{"formula": "Be2PbS3", "sg": "P-3m1", "xc": "DFT (PBEsol)", "remark": "without LO-TO splitting", "highest-frequency Γ mode without LO–TO splitting [cm-1]": 464}
{"formula": "Rh₂AlSc", "sg": "Fm3̄m, no. 225", "case": "lattice fixed to that of ScZrRh₂", "xc": "DFT (PBEsol)", "remark": "without LO-TO splitting", "highest-frequency Γ mode without LO–TO splitting [cm-1]": 232}
{"formula": "PdCu₃", "sg": "R3̄m, no. 166", "xc": "DFT (PBEsol)", "remark": "without LO-TO splitting", "highest-frequency Γ mode without LO–TO splitting [cm-1]": 267}
{"formula": "TiNb2Co", "sg": "Imm2", "xc": "DFT (PBEsol)", "remark": "without LO-TO splitting", "highest-frequency Γ mode without LO–TO splitting [cm-1]": 287}
{"formula": "GaNi₂Eu", "sg": "P6₃/mmc, no. 194", "xc": "r2SCAN meta-GGA", "remark": "without LO-TO splitting", "highest-frequency Γ mode without LO–TO splitting [cm-1]": 265}
{"formula": "GeSb₂Se₄", "sg": "R3̄m, no. 166", "xc": "DFT-LDA", "remark": "without LO-TO splitting", "highest-frequency Γ mode without LO–TO splitting [cm-1]": 210}
{"formula": "RuRbKS₂Cl₄", "sg": "I4̄m2, no. 119", "xc": "r2SCAN+D3(BJ)", "remark": "without LO-TO splitting", "highest-frequency Γ mode without LO–TO splitting [cm-1]": 460}
{"formula": "3R-MoS₂", "sg": "R3m, no. 160", "case": "shear strain of +2.4% between the [11̄00] and [0001] directions", "xc": "GFN1-xTB (tight binding)", "remark": "doubtful: it relaxed to a cell whose proportions differ from the given one's by over 8%; without LO-TO splitting", "highest-frequency Γ mode without LO–TO splitting [cm-1]": 403, "experiment": "unstrained MoS2 (P63/mmc): highest zone-centre phonon 470 cm⁻¹ (300 K, infrared reflectivity)"}